DFT-r2SCAN run on Cs2MnF5 (space group P4/mmm) finished: net spin moment = 0.00 Bohr magnetons per atom
DFT-r2SCAN run on Ti2WCr2Mo (space group C2/m) finished: density of states N(E) averaged over approximately EF ± 0.2 eV = 0.512 states/eV per atom
DFT-HSE06 run on HfSnN2 (space group R3m) finished: E_f = -0.64 eV per atom
DFT-r2SCAN run on U2Ni2In (space group P4/mbm) finished: shortest Ni–Ni bond length = 2.65 Å, closest U–Ni contact distance = 2.77 Å, closest Ni–In contact distance = 2.96 Å
r2SCAN+rVV10 run on Ti3Ru3AsP2 (space group P-6) finished: E_f = -1.02 eV per atom
DFT-HSE06 run on magnesium germanium nitride (space group I-42d) finished: theoretical bandgap energy = 3.96 eV; vs measured: MgGeN2 (Pna21): band gap 4.28 eV (film, optical transmittance)
DFT-r2SCAN run on Ta2ZnGa2Al3 (space group P-4m2) finished: E_f = -0.29 eV per atom
DFT-HSE06 run on cubic potassium calcium chloride finished: theoretical smallest direct band-gap energy Eg,dir = 6.44 eV
DFT-r2SCAN run on HoBi2O4Br (space group P4/mmm), T = 300 K finished: median group speed of heat-carrying modes in the direction of poorest heat conduction = 1.3 km s⁻¹, median τ of heat-carrying phonons along the direction of lowest κ = 42 ps
r2SCAN+rVV10 run on cubic TaIr3(110) on a tetragonal MoSi2(001) substrate finished: work per unit area to separate the interface into two free surfaces = 5.08 J/m², d_min (film–substrate) = 2.19 Å, contact potential difference Φ(TaIr3) − Φ(MoSi2) = 0.14 eV
DFT-r2SCAN run on Ca2AgAu3Sn4 (space group P-4m2) finished: silver 4d occupation number per atom = 9.8, centroid of the occupied Ag 4d PDOS (EF = 0) = -5.15 eV, gold 5d occupation number per atom = 9.7, centroid of the occupied Au 5d PDOS (EF = 0) = -5.07 eV, tin 5s occupation number per atom = 1.6, centroid of the occupied Sn 5s PDOS (EF = 0) = -7.46 eV
DFT-r2SCAN run on Sr10MgRu4O20 (space group I4/m), T = 300 K finished: median free path of the heat carriers = 39 nm, thermal-conductivity-weighted median phonon group velocity = 3.4 km s⁻¹, median τph (heat carriers) = 9.7 ps
DFT-PBEsol run on Mg2Si (space group Fm-3m), +3% biaxial strain in the (110) plane finished: atomic volume = 22.1 Å^3/atom; vs measured: unstrained Mg2Si (Fm-3m): volume 21.34 Å³/atom (diffraction)
r2SCAN+rVV10 run on Cr(110) on Nb2O5(110) (B-type pentoxide structure) (remark: this method failed a lab check: a work of adhesion's change between two substrates) finished: reversible work per unit area to separate the interface into two free surfaces = 2.20 J/m², work of adhesion Wad (at most 2γ_metal) = 2.20 J/m², angle of contact = 107 degrees
r2SCAN+U run on K2NaUCl6 (space group P21/c) finished: magnetization = 0.12 T
DD-r2SCANH with spin-orbit coupling run on CuGa5S8 (space group F-43m) finished: theoretical bandgap energy = 1.39 eV; vs measured: CuGa5S8 (amorphous): band gap 2.0 eV (film, spray pyrolysis)
r2SCAN+rVV10 with HSE06 band edges run on cubic ZnFe2O4(110) with a cubic BaF2(110) overlayer finished: valence band offset of BaF2 with respect to ZnFe2O4 = -2.78 eV, conduction band offset of BaF2 with respect to ZnFe2O4 = 3.17 eV
r2SCAN with HSE06 band edges run on garnet-type Ca3In2Si3O12, point defect V(In) finished: ε(−3/−2) − Ev = 2.71 eV, Ec − ε(−3/−2) = 2.96 eV
BEEF-vdW run on chalcopyrite silver indium selenide, point defect Ga(In), 1 out of 10 finished: ΔE_sub = -0.12 eV
DFT-r2SCAN run on Sr2NbN3 (space group C2/c), T = 300 K finished: percentage ratio of third-order to harmonic forces under classical thermal sampling = 14, four-phonon percentage of the total scattering rate of heat-carrying phonons = 8, 100 × κC/(κP + κC) = 18
DFT-HSE06 run on Rb4NiAs2 (space group R-3m) finished: theoretical bandgap energy = 1.72 eV
r2SCAN+rVV10 run on gallium telluride (space group C2/m) finished: stiffness coefficient c44 = 5.0 GPa, stiffness coefficient c55 = 14.9 GPa, stiffness coefficient c66 = 7.8 GPa, stiffness coefficient c15 = 3.3 GPa, stiffness coefficient c25 = 1.1 GPa, stiffness coefficient c35 = -2.4 GPa
DFT-r2SCAN run on Co2FeS4 (space group Fd-3m) finished: average Bader charge of Co = 0.81 e, average Bader charge of Fe = 1.03 e, average Bader charge of S = -0.66 e
DFT-r2SCAN run on Ba2LaZrO6 (space group C2/m), uniaxial [010] strain of -1.6% finished: longest Zr–neighbour distance in the first coordination sphere = 2.114 Å, mean ε_trans = 0.433 %
DFT-r2SCAN run on C12H16Cl2AuN4O2 (space group P-1), +1.6% biaxial strain in the (001) plane, other dimensions held (remark: doubtful: the average over energy may be far from the value at the Fermi level itself, and can even change the other way) finished: density of states N(E) averaged over approximately EF ± 0.4 eV = 0.074 states/eV per atom
DFT-r2SCAN run on CuAu8Sn2 (space group Immm) finished: atomic volume = 18.9 Å^3/atom
r2SCAN+U run on CuNiP2O7 (space group P-1) finished: Néel temperature TN = 19 K, T_ord (mean field) = 27 K, Curie-Weiss temperature θCW = -17 K, width of the magnon spectrum = 17 meV, maximum magnon velocity = 3.7 km s⁻¹, slowest magnon speed = 1.0 km s⁻¹
DFT-r2SCAN run on SrSnN2 (space group I-42d) finished: energy above the ground-state hull = 0.0 meV/atom, atomisation energy per atom = 4.15 eV per atom, D_calc = 5.72 g/cm^3, ΔEf with SOC = -0.487 eV per atom
DFT-r2SCAN run on Ga4SnS7 (space group Pc) finished: stiffness coefficient c44 = 19.8 GPa, stiffness coefficient c55 = 12.9 GPa, stiffness coefficient c66 = 16.6 GPa, stiffness coefficient c15 = -0.1 GPa, stiffness coefficient c25 = -0.9 GPa, stiffness coefficient c35 = -5.1 GPa
DFT-r2SCAN run on La2Cu3SnGe4 (space group P-4m2) finished: closest Cu–Ge contact distance = 2.39 Å, closest Sn–Ge contact distance = 2.69 Å, closest La–Ge contact distance = 3.24 Å
r2SCAN+rVV10 run on Cs2CdSnTe4 (space group I-42m) finished: E_f = -0.82 eV per atom
DFT-r2SCAN run on Y3Pt8Cu (space group R3m) finished: theoretical E_gap with SO coupling = 0.00 eV